Calculated properties

r2SCAN meta-GGA gives BaCdCu in P-6m2 a formation energy per atom of -0.1 eV atom⁻¹.

DFT (PBEsol) predicts that Hf3ZrBi2P2 in P3m1 has a density of electronic states g(E) within roughly 0.2 eV on either side of the Fermi level of 0.267 states/eV per atom, a G_VRH of 68.03 GPa, a Hill Young's modulus EH of 171.8 GPa, an elastic stiffness coefficient c11 of 179.8 GPa, an elastic stiffness coefficient c12 of 79.00 GPa and an elastic stiffness coefficient c13 of 94.36 GPa.

r2SCAN+rVV10 gives Cl₂Cs₃I₅Pb₂ in I4/mmm an E above hull of 82 meV atom⁻¹, a cohesive energy (E_coh) of 2.93 eV atom⁻¹, a mass density of 4.34 g/cm3 and a formation energy with SOC of -1.351 eV atom⁻¹.

HISS predicts that In3GaN4 in P-4m2 has a theoretical lowest direct band-gap energy E_dir of 1.563 eV.

r2SCAN+rVV10 predicts that La4SbTe2S in P2/m has an elastic modulus c44 of 53.6 GPa, an elastic modulus c55 of 52.6 GPa, an elastic modulus c66 of 36.3 GPa, an elastic modulus c15 of -23.9 GPa, an elastic modulus c25 of 24.2 GPa and an elastic modulus c35 of -0.2 GPa.

r2SCAN meta-GGA gives CuSc2S4 in Fd-3m a formation energy per atom of -1.6 eV atom⁻¹.

r2SCAN with HSE06 band edges gives substitutional W on the Sb site (WSb) in AlO₆SbSn in P3̄1c (remark: further charges may be stable) a no. of unpaired electrons for defect charge +1 of 0.00 and a no. of unpaired electrons for defect charge 0 of 1.

r2SCAN meta-GGA predicts that GaMg₃Pt₁₂ in P4/mmm has an unscreened Drude plasma frequency ħω_p of 5.00 eV, a lowest principal unscreened plasma frequency of 4.24 eV, an energy of the lowest plasmon mode of 20.37 eV, a solar absorptance αs (opaque) of 33 %, a fraction of daylight transmitted by a 10-nm-thick film of 14 % and a bandwidth of hyperbolic dispersion of 0.00 eV.

r2SCAN+rVV10 predicts that Au₂Br₆Se in C2/c has an average Au Bader charge of 0.22 e, an average Se Bader charge of 0.86 e and an average Br Bader charge of -0.22 e.

r2SCAN meta-GGA gives Fe₂Pd₈Sb in C2/m an iron 3d occupation number per atom of 6.4, an occupied Fe 3d band centre relative to EF of -4.00 eV, a palladium 4d occupation number per atom of 9.4, an occupied Pd 4d band centre relative to EF of -3.01 eV, an antimony 5s occupation number per atom of 1.6 and an occupied Sb 5s band centre relative to EF of -10.22 eV.

r2SCAN with HSE06 band edges gives the Se vacancy (VSe) in CuInSSe in Cc (under the most favorable growth conditions for the defect) a formation energy (EF = Eg/2) of 1.26 eV.

r2SCAN meta-GGA predicts that As₂Cu₂O₄Te₂Y in C2/m has an unscreened Drude plasma frequency ħω_p of 2.10 eV, a lowest principal unscreened plasma frequency of 0.12 eV, an energy of the lowest plasmon mode of 1.18 eV, an energy width of the transparent range above the plasmon of 0.00 eV and a solar absorptance αs (opaque) of 68 %.

G₀W₀@r2SCAN gives HfSbSc in I4/mmm (start: r²SCAN) a τe at 2 eV (G₀W₀) of 4.3 fs, an electron IMFP at 2 eV (G0W0) of 1.2 nm, a hot-hole lifetime at 2 eV (G0W0) of 4.0 fs, a hot-hole inelastic mean free path λh at 2 eV from one-shot GW of 1.1 nm and an electron IMFP at 5 eV (G0W0) of 0.4 nm.

MS2 gives GaGeIr₂Sr₂ in P4mm (remark: doubtful: it includes the strain energy of another functional's geometry) a formation energy per atom of -0.5 eV atom⁻¹.

r2SCAN meta-GGA predicts that O₅PbSe₂ in P2₁/c has a cell volume per atom of 16 A^3/atom. In experiments on it, the volume is 15.58 Å³/atom (295 K, diffraction).

rVV10 gives neutral Ar at an interstitial site (Arᵢ) in ordered Hf₀.₅Ti₀.₅I₃ in P3̄1m (24-atom host supercell) a density of electronic states g(E) within roughly 0.4 eV on either side of the Fermi level of 0.447 states/eV per atom, an electron spin polarization in an energy window around EF of 55.12 %, a total magnetization of the cell of 2.667 μB and a highest spin magnetic moment among all atomic sites of 0.794 μB.

r2SCAN with HSE06 band edges predicts that Ni on Zn's site in Zn2GeSiN4 in I-4 (site 2c at 0 0.5 0.25) has a donor level (1+/0) above Ev of 1.14 eV, a donor level (1+/0) below Ec of 2.86 eV, an acceptor level (0/1-) above Ev of 3.31 eV and an acceptor level (0/1-) below Ec of 0.69 eV.

DFT (PBEsol) predicts that Ge₃RhSr in I4mm (at p = 2.5 GPa) has a cell volume per atom of 19 A^3/atom.

PBEsol+DMFT gives the neutral In vacancy (VIn) in Br₂CrFIn in P4/mmm (30-atom host supercell) a maximum long-time d-shell magnetic moment in the paramagnetic phase of 3.826 μB and a max. d-shell μ_inst of 3.879 μB.

HSE06 hybrid DFT gives C18H14ClNO4 in P-1 a theoretical energy band gap of 4.2 eV.

r2SCAN meta-GGA predicts that MnNbNiPt in Pmmm has an elastic modulus c11 of 254 GPa, an elastic modulus c12 of 141 GPa, an elastic modulus c13 of 150 GPa, an elastic modulus c22 of 268 GPa, an elastic modulus c23 of 152 GPa and an elastic modulus c33 of 355 GPa.

r2SCAN+U gives CrGaO₃ in C2/c (at T = 300 K) a κL of 29 W/(m·K), a lattice thermal conductivity κ_pure of isotopically pure material of 30 W/(m·K), a lattice thermal conductivity at a grain size of 100 nm of 12 W/(m·K), a lattice thermal diffusivity (D_lat) of 10 mm²/s, a heat capacity at constant volume (Cv) of 2.81 MJ/(m³ K) and a heat-capacity-weighted anharmonic phonon linewidth as a percentage of frequency of 0.56.

r2SCAN+rVV10 with HSE06 band edges gives an Y-on-Al antisite (YAl) in AlBa₂Se₅Y in P1̄ (under the most favorable growth conditions for the defect) a formation energy (EF = Eg/2) of 1.73 eV.

HSE06 hybrid DFT gives CsTaAs2O8 in C2/m (+1% biaxial strain in the (010) plane, other dimensions held) an electron effective mass m* of 1.06 m_0.

r2SCAN meta-GGA gives Al₃Sn₂Y₃Zn in P6̄2m a N(EF) with SOC of 0.40 per eV per atom.

r2SCAN+rVV10 gives the Pnma PtSi(101)/P6̄m2 WC(101̄1) interface a work of separation (WoS) of 3.44 J m-2, a shortest nearest-neighbor distance across the interface of 2.06 Å and a contact potential across the interface of 0.911 eV.

r2SCAN meta-GGA gives AsCrLaO in P4/nmm a ρλ along the worst axis of 800 ×10⁻¹⁶ Ω m².

r2SCAN meta-GGA gives MgO in R3̄m a theoretical lowest direct band-gap energy E_dir of 4.998 eV. Measurements on MgO (rocksalt, Fm-3m) find a band gap of 7.5 eV (direct).

HSE06 hybrid DFT gives AlMgSbTe in Pca2₁ a theoretical direct band gap of 2.60 eV.

r2SCAN meta-GGA gives CuNpS₅Sr₂ in Cmc2₁ a copper 3d occupation number per atom of 9.6, a band center ε_3d − E_VBM of occupied Cu states of -2.17 eV, a neptunium 6d occupation number per atom of 2.5, a neptunium 5f occupation number per atom of 4.0, a band center ε_5f − E_VBM of occupied Np states of -1.19 eV and a sulfur 3p occupation number per atom of 4.9.

B3LYP predicts that F₇PSn in P1̄ has a theoretical energy band gap of 6.7 eV.

r2SCAN+U predicts that a random alloy of Ni0.667Cu0.333Nb2O6 in Pbcn (remark: The cell didn't keep the structure that is given, since the atoms of one kind of site moved 0.08 Å together, so its values are those of a distorted form) has a cell volume per atom of 11 A^3/atom.